1. rhombohedral K2TiSi3O9 [R3, no. 146]: DFT-r2SCAN number of 2p electrons per oxygen atom in filled states 5.1, occupied O 2p band center relative to the valence band maximum -2.39 eV
2. CaMg2Al2N4 [Cm]: DFT-r2SCAN maximum phonon frequency 836 cm-1, maximum ω_LO(Γ) 836 cm-1, centroid of the phonon DOS 428 cm-1, first-moment Debye temperature 822 K, widest phononic band gap 0 cm-1, ZPVE 79.7 meV per atom
3. rhombohedral BiScO3 [R3c, no. 161]: DFT-r2SCAN E_hull 27 meV per atom, E_coh per atom 5.51 eV atom⁻¹, volumetric mass density 7.27 g/cm3, spin-orbit-corrected formation energy per atom -2.451 eV atom⁻¹
4. tetragonal Pb2VO4 [I4/mmm, no. 139], at the lattice parameters of Ba2VO4: HSE03 min. optical phonon freq. at Γ (imag. as negative) -156.8 cm-1
5. K5Cr2S6 [Cc]: r2SCAN+rVV10 V/N 29.0 Å^3/atom
6. tetragonal BaMgSi [P4/nmm, no. 129]: DFT-r2SCAN optical reflectivity R at 450 nm 47 %, optical reflectivity R at 550 nm 50 %, optical reflectivity R at 633 nm 49 %, optical reflectivity R at 650 nm 49 %
7. P31c Ge3N4(10-10) on Fm-3m SrCl2(110): r2SCAN+rVV10 interface separation energy 0.86 J/m^2, shortest interfacial contact distance 2.20 angstrom, potential step due to the interface dipole 1.09 eV
8. monoclinic LiHBrCl [Cm, no. 8]: r2SCAN+rVV10 V_zz at the Cl nucleus 26.7 ×10²¹ V/m², EFG asymmetry (Cl) 0.14, magnitude of the Cl quadrupole coupling constant 52.8 MHz, highest Cl NQR frequency 26.5 MHz
9. orthorhombic Ba2BiFeS5 [Pnma, no. 62]: HSE06+D3 spin moment per Fe atom 3.64 μ_B; vs lab value: ordered moment 3.78 μB (for Fe, at a low temperature, by neutron diffraction, on a powder)
10. Y3FeAlS7 [P63]: DFT-r2SCAN ⟨μ_spin(Fe)⟩ including induced moments 3.88 μ_B
11. orthorhombic Ru2Si3: HSE06 with spin–orbit coupling S_a (undoped, 600 K) 776 μV K⁻¹, S_a (undoped, 900 K) 526 μV K⁻¹, Seebeck coefficient along b at zero doping and T = 600 K 862 μV K⁻¹, Seebeck coefficient along b at zero doping and T = 900 K 608 μV K⁻¹, intrinsic S_cc(600 K) -40 μV K⁻¹, intrinsic S_cc(900 K) -52 μV K⁻¹
12. orthorhombic La2Se3 [Pnma, no. 62]: DFT-HSE06 calculated energy band gap 1.13 eV; vs lab value: La2Se3 (I-43d): band gap 2.3 eV